First-principles data

With DFT (r2SCAN), we obtain for La2O2Te (I4/mmm) (+2.25% uniaxial strain along [110]) an average volume per atom of 22.6 Å3/atom. As measured, unstrained La2O2Te (I4/mmm) has a volume of 22.26 Å³/atom (diffraction).

Calculations on YAl2InO6 (R-3) with mBEEF yield an average volume per atom of 12.1 Å3/atom.

Calculations on Mg2Pd9Te (P4/mmm) with DFT (r2SCAN) yield an average volume per atom of 15.7 Å3/atom.

With DFT (r2SCAN), we obtain for Cu2MnTi3Se8 (copper manganese titanium selenide) (R-3m) an average volume per atom of 20.9 Å3/atom.

Calculations on the La-Co-Sn compound La3Co2Sn7 (Cmmm) with DFT (r2SCAN) yield an average volume per atom of 24.7 Å3/atom. Measurements on it find a volume of 24.28 Å³/atom (diffraction).

With r2SCAN+rVV10, we obtain for Ba2SiSe2S2 (P2_1/m) an average volume per atom of 28.3 Å3/atom.

With DFT (r2SCAN), we obtain for Ca2ZnGa (P4/mmm) an average volume per atom of 24.3 Å3/atom.

With hybrid DFT (HSE06), we obtain for layered lithium niobite ((10-10) plane strained biaxially by +1%) an average volume per atom of 9.6 Å3/atom. Experimentally, unstrained LiNbO2 (P63/mmc) has a volume of 9.66 Å³/atom (diffraction).

With DFT (r2SCAN), we obtain for the Sc-Hf-Fe-Ir compound ScHfFeIr (F-43m) an average volume per atom of 16.2 Å3/atom.

Calculations on the Hf-Mn-Ru-Rh compound HfMnRuRh (F-43m) with DFT (r2SCAN) yield an average volume per atom of 15.5 Å3/atom.

Calculations on the Au-Cu compound Au2Cu (Cmcm) with DFT (PBEsol) yield an average volume per atom of 15.2 Å3/atom.

With DFT (PBEsol), we obtain for Fe4RbKSe4 (iron rubidium potassium selenide) (P4/nmm) (2/2 SL) an average volume per atom of 20.3 Å3/atom.

With DFT (r2SCAN), we obtain for Ba3NiO5 (I4/mcm) an average volume per atom of 17.0 Å3/atom.

Calculations on GdGePO (R-3m) with r2SCAN+rVV10 yield an average volume per atom of 19.0 Å3/atom.

Calculations on Li2Ba2PSb (P-6m2) with DFT (r2SCAN) yield an average volume per atom of 28.8 Å3/atom.

With r2SCAN+rVV10, we obtain for the Ba-Sr-Al compound BaSrAl2 (Cmcm) an average volume per atom of 39.5 Å3/atom.

With DFT (r2SCAN), we obtain for KSrRhH6 (potassium strontium rhodium hydride) (F-43m) ((110) plane strained biaxially by +3%) an average volume per atom of 13.4 Å3/atom.

Calculations on BeCu2ZrS4 (beryllium copper zirconium sulfide) (I-42m) with DFT (PBEsol) yield an average volume per atom of 17.9 Å3/atom.

With PET-OMAD-S+D3(BJ) (machine-learned potential), we obtain for HfSn2S6 (hafnium tin sulfide) (R-3) an average volume per atom of 21.1 Å3/atom.

Calculations on Sn2Pb2CGe3 (Pmm2) with hybrid DFT (HSE06) yield an average volume per atom of 26.5 Å3/atom.

Calculations on the Mg-Co compound MgCo (P4/nmm) with DFT (r2SCAN) yield an average volume per atom of 15.4 Å3/atom. Measurements on MgCo (Fd-3m) find a volume of 15.57 Å³/atom (diffraction).

With PET-MAD-S 1.6 (machine-learned potential), we obtain for Sn3Pb3C4Ge2 (Cm) an average volume per atom of 21.0 Å3/atom.

With DFT (r2SCAN), we obtain for the La-Au compound La4Au (I4/m) an average volume per atom of 34.0 Å3/atom.

With MACE-MPA-0 (machine-learned potential), we obtain for VTaC2 (R-3m) an average volume per atom of 10.1 Å3/atom.